Calculated properties

Q: What does DFT (r2SCAN) give for Sc5TiIn2 [Amm2]?
A: The compression modulus is 72 GPa.

Task: estimate the DFT (PBEsol) result for CoNi2Sn8 [P-1].
Answer: compression modulus 82 GPa

Q: What does r2SCAN+U+rVV10 give for C2H10Cr2N2O7 [C2/c]?
A: The compression modulus is 30 GPa.

Q: What does r2SCAN+rVV10 give for C12H14Cl2I4N2Pb [P21/c]?
A: The compression modulus is 12 GPa.

When VO2 (C2/m) is measured, the bulk modulus is 129.1 GPa (nanostructure, X-ray diffraction in a diamond anvil cell).
Q: What does DFT (r2SCAN) give for vanadium dioxide(B)?
A: The compression modulus is 172 GPa.

Q: What does GFN1-xTB (tight binding) give for Ga5As4Sb [I-4m2]?
A: The compression modulus is 56 GPa.

Task: estimate the r2SCAN+rVV10 result for sodium monouranate [C2/m].
Answer: compression modulus 72 GPa

Q: What does rVV10 give for In3GaTe2S2 [Cm]?
A: The compression modulus is 25 GPa.